First-principles data

GaRhMg3 (Cmcm)
functional: r2SCAN
E_above_hull: 0.0 meV per atom
atomisation energy per atom: 3.12 eV per atom
density of states at the Fermi level: 0.25 per eV per atom
unenhanced Sommerfeld coefficient γ: 2.90 mJ/(mol K²)
crystal density: 4.55 g/cc

Zr3Ir2PdZnIn2 (Amm2)
functional: r2SCAN
E_above_hull: 7 meV per atom
atomisation energy per atom: 5.39 eV per atom
density of states at the Fermi level: 0.59 per eV per atom
unenhanced Sommerfeld coefficient γ: 12.51 mJ/(mol K²)
crystal density: 10.61 g/cc
heat of formation with spin-orbit effects included: -0.755 eV per atom

Co2TaTi3 (P4/mmm)
functional: r2SCAN
E_above_hull: 27 meV per atom
atomisation energy per atom: 5.49 eV per atom
density of states at the Fermi level: 0.74 per eV per atom
unenhanced Sommerfeld coefficient γ: 10.44 mJ/(mol K²)
crystal density: 8.30 g/cc
heat of formation with spin-orbit effects included: -0.250 eV per atom

AlCu3 (I4/mmm)
functional: r2SCAN
E_above_hull: 2 meV per atom
atomisation energy per atom: 4.02 eV per atom
density of states at the Fermi level: 0.31 per eV per atom
unenhanced Sommerfeld coefficient γ: 2.88 mJ/(mol K²)
crystal density: 7.50 g/cc

La4Zn2Al (R-3m)
functional: r2SCAN
E_above_hull: 91 meV per atom
atomisation energy per atom: 3.42 eV per atom
density of states at the Fermi level: 0.75 per eV per atom
unenhanced Sommerfeld coefficient γ: 12.39 mJ/(mol K²)
crystal density: 5.85 g/cc

La5Al5Sn (P-6m2)
functional: r2SCAN
E_above_hull: 11 meV per atom
atomisation energy per atom: 4.30 eV per atom
density of states at the Fermi level: 0.74 per eV per atom
unenhanced Sommerfeld coefficient γ: 19.2 mJ/(mol K²)
crystal density: 5.41 g/cc
heat of formation with spin-orbit effects included: -0.581 eV per atom

Ni3Yb (R-3m)
functional: r2SCAN
E_above_hull: 0.0 meV per atom
atomisation energy per atom: 4.27 eV per atom
density of states at the Fermi level: 1.64 per eV per atom
unenhanced Sommerfeld coefficient γ: 15.48 mJ/(mol K²)
crystal density: 10.46 g/cc
heat of formation with spin-orbit effects included: -0.301 eV per atom
experiment: formation enthalpy = -104 kJ/mol, or -0.2695 eV/atom

ZnPtNb (Immm)
functional: r2SCAN
E_above_hull: 10 meV per atom
atomisation energy per atom: 5.11 eV per atom
density of states at the Fermi level: 0.34 per eV per atom
unenhanced Sommerfeld coefficient γ: 2.43 mJ/(mol K²)
crystal density: 12.8 g/cc
heat of formation with spin-orbit effects included: -0.569 eV per atom

Pd3BaSi (Imma)
functional: r2SCAN
E_above_hull: 13 meV per atom
atomisation energy per atom: 4.51 eV per atom
density of states at the Fermi level: 0.42 per eV per atom
unenhanced Sommerfeld coefficient γ: 5.00 mJ/(mol K²)
crystal density: 7.68 g/cc

InHgBr (P4/nmm)
functional: r²SCAN+rVV10
E_above_hull: 67 meV per atom
atomisation energy per atom: 2.05 eV per atom
density of states at the Fermi level: 0.11 per eV per atom
unenhanced Sommerfeld coefficient γ: 0.81 mJ/(mol K²)
crystal density: 7.16 g/cc
heat of formation with spin-orbit effects included: -0.415 eV per atom

YSc3Pd8Sn4 (R-3m)
functional: r2SCAN
E_above_hull: 6 meV per atom
atomisation energy per atom: 4.77 eV per atom
density of states at the Fermi level: 0.42 per eV per atom
unenhanced Sommerfeld coefficient γ: 16.0 mJ/(mol K²)
crystal density: 8.93 g/cc
heat of formation with spin-orbit effects included: -0.883 eV per atom

ZrCuRbTe2S (Cmcm)
functional: r²SCAN+rVV10
E_above_hull: 19 meV per atom
atomisation energy per atom: 4.29 eV per atom
density of states at the Fermi level: 0.03 per eV per atom
unenhanced Sommerfeld coefficient γ: 0.36 mJ/(mol K²)
crystal density: 5.43 g/cc
heat of formation with spin-orbit effects included: -1.112 eV per atom

Ir4ZrSr2Ge3 (P-4m2)
functional: r2SCAN
E_above_hull: 37 meV per atom
atomisation energy per atom: 5.67 eV per atom
density of states at the Fermi level: 0.48 per eV per atom
unenhanced Sommerfeld coefficient γ: 11.4 mJ/(mol K²)
crystal density: 10.62 g/cc
heat of formation with spin-orbit effects included: -0.712 eV per atom

CoFeLaGe2 (I-4m2)
functional: r2SCAN
E_above_hull: 79 meV per atom
atomisation energy per atom: 4.69 eV per atom
density of states at the Fermi level: 0.51 per eV per atom
unenhanced Sommerfeld coefficient γ: 6.00 mJ/(mol K²)
crystal density: 7.40 g/cc

NiTi3 (Cmcm)
functional: r2SCAN
E_above_hull: 69 meV per atom
atomisation energy per atom: 4.82 eV per atom
density of states at the Fermi level: 0.82 per eV per atom
unenhanced Sommerfeld coefficient γ: 7.72 mJ/(mol K²)
crystal density: 5.51 g/cc

Ir2CuZn8 (Immm)
functional: r2SCAN
E_above_hull: 82 meV per atom
atomisation energy per atom: 2.88 eV per atom
density of states at the Fermi level: 0.33 per eV per atom
unenhanced Sommerfeld coefficient γ: 8.6 mJ/(mol K²)
crystal density: 10.38 g/cc
heat of formation with spin-orbit effects included: -0.148 eV per atom

Bi2Au2Pd3 (C2/m)
functional: r2SCAN
E_above_hull: 75 meV per atom
atomisation energy per atom: 3.53 eV per atom
density of states at the Fermi level: 0.31 per eV per atom
unenhanced Sommerfeld coefficient γ: 5.18 mJ/(mol K²)
crystal density: 13.92 g/cc
heat of formation with spin-orbit effects included: -0.074 eV per atom

NiYAs (P63/mmc)
functional: r2SCAN
E_above_hull: 39 meV per atom
atomisation energy per atom: 5.05 eV per atom
density of states at the Fermi level: 0.39 per eV per atom
unenhanced Sommerfeld coefficient γ: 2.73 mJ/(mol K²)
crystal density: 6.79 g/cc

GeTaTe4 (Cmc21)
functional: r²SCAN+rVV10
E_above_hull: 53 meV per atom
atomisation energy per atom: 3.95 eV per atom
density of states at the Fermi level: 0.49 per eV per atom
unenhanced Sommerfeld coefficient γ: 6.96 mJ/(mol K²)
crystal density: 7.47 g/cc
heat of formation with spin-orbit effects included: -0.207 eV per atom

Zn3Pt13 (Amm2)
functional: r2SCAN
E_above_hull: 31 meV per atom
atomisation energy per atom: 5.15 eV per atom
density of states at the Fermi level: 0.93 per eV per atom
unenhanced Sommerfeld coefficient γ: 35.0 mJ/(mol K²)
crystal density: 18.97 g/cc
heat of formation with spin-orbit effects included: -0.242 eV per atom

Y5MgRu4 (P4/mmm)
functional: r2SCAN
E_above_hull: 13 meV per atom
atomisation energy per atom: 5.05 eV per atom
density of states at the Fermi level: 0.57 per eV per atom
unenhanced Sommerfeld coefficient γ: 13.5 mJ/(mol K²)
crystal density: 6.79 g/cc

RuFe2Si (Pmmm)
functional: r2SCAN
E_above_hull: 72 meV per atom
atomisation energy per atom: 5.35 eV per atom
density of states at the Fermi level: 0.42 per eV per atom
unenhanced Sommerfeld coefficient γ: 3.96 mJ/(mol K²)
crystal density: 8.27 g/cc

Ag14AlSn (Amm2)
functional: r2SCAN
E_above_hull: 34 meV per atom
atomisation energy per atom: 2.92 eV per atom
density of states at the Fermi level: 0.25 per eV per atom
unenhanced Sommerfeld coefficient γ: 9.3 mJ/(mol K²)
crystal density: 9.78 g/cc
heat of formation with spin-orbit effects included: 0.014 eV per atom

ordered Mg2.5Zn0.5Pd (Pbam)
functional: r2SCAN
E_above_hull: 54 meV per atom
atomisation energy per atom: 2.67 eV per atom
density of states at the Fermi level: 0.30 per eV per atom
unenhanced Sommerfeld coefficient γ: 2.84 mJ/(mol K²)
crystal density: 4.79 g/cc